Calculated properties

Task: estimate the r2SCAN result for K2Ni2USe4 in P-1.
Answer: calculated SOC-corrected band gap 0.00 eV

Q: What does r2SCAN+rVV10 give for monoclinic AlO(NO3) in P2/c?
A: The calculated minimum vertical gap between the valence and conduction bands is 4.10 eV.

Q: What does r2SCAN give for Sc2Pd3Zn in P-3m1?
A: The mean Bader charge on scandium atoms is 1.62 e, the mean Bader charge on palladium atoms is -1.14 e and the mean Bader charge on zinc atoms is 0.18 e.

Task: estimate the MACE-MPA-0 (machine-learned potential) result for tetragonal GdSnC in P4/nmm.
Answer: lowest zone-center optical phonon frequency (negative if imaginary) -173.9 cm^-1

Q: What does r2SCAN give for tetragonal ZrSiS (zirconium silicon sulfide) in P4/nmm?
A: The plasma frequency is 2.5 eV, the square root of the mean-square Fermi velocity is 0.61 ×10⁶ m/s, the electronic density of states N(E_F) for both spin directions is 0.11 per eV per atom, the λ_e-ph is 0.11, the λ_tr is 0.12 and the λ_tr-weighted median phonon energy is 32 meV.
Experiment gives it a plasma energy of 1.08 eV (along c, 295 K, polarised reflectivity).

Task: estimate the r2SCAN+U+rVV10 result for HoCoFeCl7 in P-1.
Answer: crystal density 3.85 g/cm^3 and decomposition energy (negative if stable) 14 meV per atom

Q: What does PBE+D3 give for wurtzite-derived beryllium silicon nitride?
A: The volume is 8.3 Å3/atom.
Experiment gives it a volume of 8.36 Å³/atom (diffraction).

Q: What does r2SCAN+rVV10 give for the (010) surface of orthorhombic Ca3In2As4 in Pnnm (Ca-terminated, with As beneath, from the bulk band edges)?
A: The surface ionization energy is 3.18 eV.

Q: What does PET-MAD-S 1.6 (machine-learned potential) give for ZnHg3S4 in Amm2?
A: The lowest zone-center optical phonon frequency (negative if imaginary) is 11.92 cm^-1.

Q: What does r2SCAN give for orthorhombic Ti3SiC in Pnma?
A: The ρ × λ (worst axis) is 39.6 ×10⁻¹⁶ Ω m².

Task: estimate the r2SCAN result for Lu4Sc2C3S3 in C2/c.
Answer: energy above the convex hull 23 meV per atom, cohesive energy of the solid 6.29 eV/atom and crystal density 7.60 g/cm^3

Task: estimate the r2SCAN result for orthorhombic SrAl2S4 (strontium thioaluminate) in Fddd (remark: without LO-TO splitting).
Answer: highest-frequency Γ mode without LO–TO splitting 527 cm^-1